Calculated properties

Ni2Si (210)/Cu (001) interface
functional: r2SCAN+rVV10
work of separation: 3.38 J/m²
work of adhesion (at most twice the metal's surface energy): 3.38 J/m²
contact angle: 48 degrees
spacing: 1.60 Å

Rb2PbCoO4 (I-4)
functional: HSE06
sizes of the largest moments within atomic spheres (Co): 2.50 μB

KPbTiTaO6 (R3m)
functional: HSE06
calculated least direct gap: 3.96 eV

PtSnTe3S (P3m1)
functional: rVV10
remark: without LO-TO splitting
highest zone-center phonon: 208 cm-1

amorphous Si71P18Li11 oxide
functional: r2SCAN+rVV10
remark: a learned potential made the glass
Cahill-Pohl minimum thermal conductivity at 300 K: 1.0 W/(m K)
Cahill-Pohl minimum thermal conductivity at high temperature: 1.1 W/(m K)
longitudinal speed of sound: 5.40 km/s
transverse speed of sound: 3.30 km/s

Hf2Pd9Ga (P4/mmm)
functional: r²SCAN
resistivity times mean free path along worst axis: 39.3 ×10⁻¹⁶ Ω m²

Cs4RbNp3O12 (Immm)
functional: HSE06
calculated least direct gap: 2.80 eV

Na3La2HoSe6 (C2/m)
functional: r2SCAN+rVV10
remark: 4f levels left out
calculated band gap: 2.40 eV

BeMnPaO5 (C2/c)
functional: r2SCAN+U shifted to the HSE06 gap
refractive index at long wavelengths: 2.14
electronic permittivity: 4.60
refractive index at 589 nm: 2.21
birefringence at long wavelengths: 0.138
birefringence at 589 nm: 0.155
Abbe number: 25

C8H5NiS3Se2 (P21)
functional: r2SCAN+rVV10
energy above hull: 309 meV/atom
cohesive energy: 4.74 eV/atom
density: 2.52 g/cm³

Pd2CuBi (Fm-3m)
functional: r²SCAN
unscreened plasma energy of free electrons: 6.09 eV
lowest plasmon: 11.82 eV
sunlight absorbed by an opaque piece: 40 %
daylight through a 10 nm film: 29 %
mean interband ε2 from 800 to 2500 nm: 24

Ca3AlP3 (Pnma), Mg(Al) center
functional: r2SCAN with HSE06 band edges
remark: further charges may be stable
transition level above valence band (0/-1): 0.25 eV
transition level below conduction band (0/-1): 1.31 eV

In4AlPSb4 (R3m)
functional: PET-OMat-S (machine-learned potential)
lowest optical phonon at the zone centre (negative if imaginary): 25.13 cm⁻¹

Ba2AlSbSe5 (Cmc21)
functional: r2SCAN+rVV10
energy above hull: 13 meV/atom
cohesive energy: 4.21 eV/atom
density: 5.17 g/cm³
formation energy with spin-orbit coupling: -1.480 eV/atom

NaSi2N3 (Cmc21), gap: G0W0
functional: MPB, on r2SCAN+rVV10 with the gap of G₀W₀@r2SCAN
shortest wavelength at which a waveguide's dispersion is anomalous: 536 nm

NdAlO3 (R-3c)
functional: r²SCAN
mean Bader basin volume (Nd): 15.1 Å³
mean Bader basin volume (Al): 3.1 Å³
mean Bader basin volume (O): 11.6 Å³

Ca8Ir2Au (Cm)
functional: r²SCAN
states at Fermi level with spin-orbit coupling: 0.44 per eV per atom

KNa4F5 (R-3m)
functional: GGA-PBEsol
remark: doubtful
hole mass (harmonic mean over directions): 3.026 m_e

Hf2GeSi (P21/m)
functional: r²SCAN
permittivity at 633 nm (ε1): 1.3
permittivity at 633 nm (ε2): 20

Cs2PO3F (Pnma)
functional: r²SCAN
electronic permittivity: 2.39
ionic permittivity: 4.18
refractive index: 1.55
birefringence: 0.028
reflectance below the gap: 0.046
electronic polarisability: 11.1 Å³ per formula unit

LaYGeSe (R3m)
functional: r2SCAN+rVV10
interband ε2 (3 eV): 8.9
interband ε2 (5 eV): 7.4

Zr2Nb (C2/m)
functional: r²SCAN
volume: 21.4 Å³/atom

Fe5Co4Pt (P4/mmm)
functional: r²SCAN
density of states within about 0.2 eV of the Fermi level: 0.439 states/eV per atom
spin polarisation near the Fermi level: -43.95 %
largest spin moment on one atom: 3.113 μB

bixbyite In2O3, (W(In) + Hf(In)) complex
functional: r²SCAN
remark: Hf_In–W_In(+4) may not be converged
lowest energy found relative to the nearest pair (charge +4, 5.08 Å apart): -0.10 eV
lowest energy found relative to the nearest pair (charge +4, 5.13 Å apart): -0.15 eV

FePS3 (C2/m)
functional: r2SCAN+rVV10
bulk modulus: 37 GPa
experimental value: bulk modulus = 61.1 GPa (low-pressure layered honeycomb phase, monoclinic, synchrotron powder XRD)

LiMg2FeTe4 (I-42m)
functional: r²SCAN
formation energy: -0.72 eV/atom

CrNi2Rh5 (I4/mmm)
functional: r²SCAN
unscreened plasma energy of free electrons: 6.07 eV
least unscreened plasma energy over polarisations: 5.64 eV
lowest plasmon: 9.08 eV
plasmonic quality −ε1/ε2 at 633 nm: 0.66
sunlight absorbed by an opaque piece: 24 %
daylight through a 10 nm film: 11 %

CaIn(BO3)2 (R-3)
functional: r²SCAN
plasma frequency: 1.51 eV
rms Fermi velocity: 1.92 ×10⁵ m/s
resistivity times mean free path: 43.1 ×10⁻¹⁶ Ω m²
lowest plasma frequency: 0.36 eV
highest plasma frequency: 1.83 eV
resistivity times mean free path along best axis: 29.4 ×10⁻¹⁶ Ω m²

Pt5Ge2 (C2/c)
functional: r²SCAN
elongation of the equilibrium shape: 1.17
flatness of the equilibrium shape: 1.15
share of the equilibrium shape on its main form of face: 26.4 %
mean surface energy of the equilibrium shape: 1.42 J/m²
formation energy of a 5 nm particle: -0.176 eV per atom
sphericity of the equilibrium shape: 0.93

RhZnIn (Cmcm)
functional: r²SCAN
states at the Fermi level: 0.45 per eV per atom

LaMgInBi3 (P21/m)
functional: r2SCAN+rVV10
plasma frequency: 3.26 eV
rms Fermi velocity: 7.18 ×10⁵ m/s
resistivity times mean free path: 36.6 ×10⁻¹⁶ Ω m²
lowest plasma frequency: 1.33 eV
highest plasma frequency: 5.07 eV
resistivity times mean free path along best axis: 17.1 ×10⁻¹⁶ Ω m²

Ca2Al(SO4)2ClF2·4H2O (I4/m)
functional: r²SCAN
field gradient Vzz (Ca): -0.29 ×10²¹ V/m²
field gradient's asymmetry (Ca): 0.00
quadrupole coupling size (Ca): 0.289 MHz
highest NQR line (Ca): 0.062 MHz
field gradient Vzz (Al): -1.13 ×10²¹ V/m²
field gradient's asymmetry (Al): 0.00